Calculated properties

According to r²SCAN, the (101) surface of orthorhombic MnFeP in Pnma (ending in MnP over Mn) has a surface energy σ of 1.66 J m-2.
According to mBEEF, Lu2AgC in R-3m, No. 166 has an enthalpy of formation of -0.35 eV/atom.
According to r²SCAN, Sr3Ga3SbSi2O14 in P321, No. 150 (calculated at 300 K) has a third- to second-order force ratio F3/F2 in percent at classical thermal displacements of 15, a % of heat-carrying phonon scattering from 4ph processes of 16 and a Wigner coherence term as a percentage of total κL of 24.
According to r²SCAN, La2Pd4AuSn3 in P-4m2, No. 115 has a real part ε1 of the complex permittivity for 633 nm light of -3.5 and an ε″(633 nm) of 13.
At the r²SCAN level, Y2AsN in P4/mmm (at 5 GPa) shows a ΔV/V0 of -4.310 %.
At the HSE06 level, rutile SnO2 shows an atomic volume of 12.0 A^3/atom. As measured, SnO2 (P42/mnm) has a volume of 11.92 Å³/atom (diffraction).
According to r²SCAN, Mg2GeS4 in Fd-3m, No. 227 has an atomic volume of 19.6 A^3/atom.
At the r2SCAN+rVV10 level, SrCaZnSbAs in Cmc21, No. 36 shows a bulk modulus B0 of 48 GPa.
At the r²SCAN level, melt-quenched amorphous W-Cu (43 at.% Cu, balance W) (remark: a learned potential made the glass; the alloy has partly unmixed; some cells are partly ordered) shows a specific heat capacity in the harmonic approximation at 100 K of 0.129 J g⁻¹ K⁻¹, a specific heat capacity in the harmonic approximation at 150 K of 0.157 J g⁻¹ K⁻¹, a specific heat capacity in the harmonic approximation at 200 K of 0.169 J g⁻¹ K⁻¹, a specific heat capacity in the harmonic approximation at 250 K of 0.176 J g⁻¹ K⁻¹, a specific heat capacity in the harmonic approximation at 300 K of 0.180 J g⁻¹ K⁻¹ and a specific heat capacity in the harmonic approximation at 400 K of 0.184 J g⁻¹ K⁻¹.
According to r²SCAN, SrAu2O4 in I41/a, No. 88 (calculated at 300 K) has a third- to second-order force ratio F3/F2 in percent at classical thermal displacements of 14, a % of heat-carrying phonon scattering from 4ph processes of 5 and a Wigner coherence term as a percentage of total κL of 1.
According to r2SCAN with spin–orbit coupling, holes in LiSmGe in P-62m (remark: The undoped crystal's own electrons and holes change the coefficient by 10 μV/K or more up to 10²⁰ per cm³ at 300 K, up to 10²⁰ at 600 K and up to 10²¹ at 900 K, and the second set's often at heavier doping and lower temperature too. Those values, of which some even have their sign reversed, hang on the overlap, and on giving electrons and holes the same relaxation time. r2SCAN can close a real gap. In the DFT code and without spin-orbit coupling, HSE06 gives these bands no gap) has a highest power factor normalised by the relaxation time at 600 K with a Seebeck coefficient of magnitude no less than 100 microvolts per K of 31 ×10¹⁰ W/(m K² s).
According to r²SCAN, V5Mo4Re in P4/mmm, No. 123 has a Re-site Vzz of -4.21 ×10²¹ V/m², an asymmetry parameter of the electric field gradient at Re of 0.00, an unsigned quadrupole coupling constant (QCC) of Re of 198 MHz and a highest NQR transition frequency for Re of 59.3 MHz.
According to r²SCAN, K4Hf5O12 in P-3m1, No. 164 has a band gap pressure coefficient of -7.7 meV/GPa, a calculated volumetric deformation potential of the energy gap of 1.13 eV, a calculated derivative of the smallest direct gap with respect to ln V of 1.13 eV and a K of 147 GPa.
According to PET-MAD-S 1.6 (machine-learned potential), Sr3Ag4Si2 in C2/m, No. 12 (remark: without LO-TO splitting) has a highest-frequency Γ mode without LO–TO splitting of 307 cm^-1.
At the HSE06 level, the lithium interstitial defect at the interface formed by Si0.5Ge0.5 on the (110) face of silicon (areal density 1.19 × 10¹⁴ cm⁻²) (remark: the alloy is an ordered stand-in) shows an E(interstitial in Si interior) − E(main interface site) of 0.09 eV, an E_rel of the interface interstitial vs. the main interface site of 0.00 eV and an energy of the interstitial configuration in the interior of the Si0.5Ge0.5 layer, measured from the primary interface site of -0.01 eV.
At the PET-OMat-S+D3(BJ) (machine-learned potential) level, In4BNP4 in R3m, No. 160 (-1.2% strain applied along the [0001] axis) shows a strain energy of 1.357 meV atom⁻¹ and an axial stress under uniaxial loading (tensile positive) of -1.796 GPa.